Compound & Space group & Case & Method & Remark & Result & measured \\
\hline
orthorhombic Cs3IO5 & Cmcm & p-type conduction & r2SCAN+SOC & The holes are so heavy that they may hop rather than move in bands, which the calculation assumes & maximum power factor per unit relaxation time (PF/τ) at 300 K 4.2 ×10¹⁰ W/(m K² s); maximum power factor per unit relaxation time (PF/τ) at 600 K 3.6 ×10¹⁰ W/(m K² s); maximum power factor per unit relaxation time (PF/τ) at 900 K 3.1 ×10¹⁰ W/(m K² s) & - \\
tetragonal CsIrP & P4/nmm & - & r2SCAN meta-GGA & - & crystallographic density D_x 6.11 g/cm3; decomposition energy ΔE_d (compound minus competing phases) -1 meV atom⁻¹; N(E_F) 0.48 per eV per atom & - \\
cubic TiW7 & Im-3m & - & r2SCAN meta-GGA & - & real permittivity ε′ at 633 nm -3.3; optical dielectric constant (imaginary part, 633 nm) 26 & - \\
triclinic C6H7Cl2N & P-1 & - & HSE06 hybrid DFT & - & calculated band gap 3.77 eV & - \\
monoclinic In3SbTe6 & P2_1/m & - & r2SCAN+rVV10 shifted to the HSE06 gap & - & calculated optical absorption onset relative to E_g 0.35 eV; photon energy hν at the 10 per micron onset of direct absorption 1.19 eV; α_dir(589 nm) 50 per μm; ideal solar conversion efficiency of a 0.5 micron thick PV cell without phonon-assisted absorption 7.2 % & - \\
rhombohedral platinum tribromide & R-3 & - & r2SCAN+rVV10 & - & distance to the convex hull 0.0 meV atom⁻¹; cohesive energy of the solid 2.96 eV atom⁻¹; crystallographic density D_x 6.72 g/cm3; formation energy with SOC -0.310 eV atom⁻¹ & cohesive energy 2.67 eV per atom (heats of formation), density 6.504 g/cm³, formation enthalpy -120.9 kJ/mol (298 K) \\
amorphous Si74H20N6 at 2.265 g/cm³ & - & - & r2SCAN+rVV10 & a learned potential made the glass; this method failed its lab check; its conductivities tend to be low & Allen-Feldman thermal conductivity at 600 K 0.681 W/(m K) & - \\
half-Heusler titanium nickel tin & - & - & PBE0 & - & calculated lowest direct bandgap 2.24 eV & - \\
trigonal Y4In2CN & P-3m1 & - & r2SCAN meta-GGA & - & g(E_F) 0.43 per eV per atom & - \\
triclinic C11H12ClNO4 & P-1 & - & r2SCAN+rVV10 & - & calculated lowest direct bandgap 2.51 eV & - \\
rhombohedral La2Zn17 & R-3m & - & r2SCAN meta-GGA & metallic, and in good metals electrons carry most of the heat & electron thermal conductivity k_e at 300 K (WF law) 36 W/(m K); Pugh's ductility index (B/G) 1.47; speed of sound (longitudinal) 4.73 km s⁻¹; transverse wave speed c_T 2.83 km s⁻¹; mean acoustic wave velocity 3.13 km s⁻¹; Debye characteristic temperature 368 K; minimum lattice thermal conductivity 0.90 W/(m K) & - \\
tetragonal W5Nb3 & P-4m2 & - & r2SCAN+SOC & - & calculated band gap 0.00 eV & - \\
tetragonal TaPd9In2 & P4/mmm & neutral missing In atom, In-rich conditions & r2SCAN meta-GGA & - & formation energy of the unrelaxed defect 3.45 eV; change in total magnetic moment 0.0 Bohr magnetons & - \\
L12 PdCu3 & Pm-3m & +0.75% uniaxial strain along [110] & HSE06 hybrid DFT & doubtful: the k-mesh, or the interpolation on it, may be too coarse & electronic density of states near the Fermi level (within about 0.2 eV) 0.264 states/eV per atom; average Fermi velocity 9.913 10⁵ m/s & - \\
monoclinic C5H8N10 & P2_1 & - & r2SCAN+rVV10 & - & calculated lowest direct bandgap 3.46 eV & - \\
LaCu3Zn2 & Cmcm & - & r2SCAN meta-GGA & - & reflectivity (450 nm) 52 %; reflectivity (550 nm) 61 %; reflectivity (633 nm) 61 %; reflectivity (650 nm) 62 % & - \\
CaO(100) covered by Fe(110) & - & - & r2SCAN+rVV10 with HSE06 band edges & this method failed a lab check: a barrier's change between two metals on one substrate & n-type Schottky barrier 1.90 eV; p-type Schottky barrier 3.41 eV & - \\
rhombohedral GaRhF6 & R-3 & - & HSE06 hybrid DFT & - & E_form -2.28 eV atom⁻¹ & - \\
monoclinic In5Sn6 & C2/m & - & r2SCAN+rVV10 & - & elastic shear modulus 15 GPa; elastic modulus 40 GPa & - \\
triclinic Cd3Hg5O8 & P1 & pressurized to 6 GPa & rev-vdW-DF2 & doubtful & hole conductivity effective mass (directional harmonic mean) 1.100 m0 & - \\
tetragonal Ba4SiAs4 & P4_2/nmc & - & r2SCAN+rVV10 shifted to the HSE06 gap & - & calculated optical absorption onset relative to E_g 0.48 eV; photon energy hν at the 10 per micron onset of direct absorption 1.72 eV; α_dir(589 nm) 15 per μm; ideal solar conversion efficiency of a 0.5 micron thick PV cell without phonon-assisted absorption 19.4 % & - \\
InGa2B2As5 & R3m & - & DFT (PBEsol) & - & atomic volume 19.9 Å^3/atom & - \\
clinopyroxene CaZnGe2O6 & C2/c & - & a hybrid's calculation of manganese's light (HSE06 ΔSCF on r2SCAN+U's structure, scaled to measurement) & - & Mn²⁺ photoluminescence (PL) energy 1.873 eV & - \\
tetragonal Sc5In4Ga & P4/mmm & - & r2SCAN meta-GGA & - & bulk modulus K 74 GPa & - \\